crystal	symmetry	case	theory	result	measured
sodium sulfocyanate	Pmn21	-	DFT-r2SCAN	atomic volume 18.4 Å³/atom	NaSCN (Pnma): volume 19.36 Å³/atom (diffraction)
IrPtSi2	Pmn21	(100) slab, 7.1 Å film	MS2	DOS near EF (about ±0.4 eV) 0.434 states/eV per atom	-
NaLiF2	P-3m1	-	DFT-r2SCAN	net spin moment 0.00 μB per atom	-
monoclinic erbium oxide hydroxide	-	-	DFT-r2SCAN	formation energy from the elements -2.91 eV atom⁻¹	-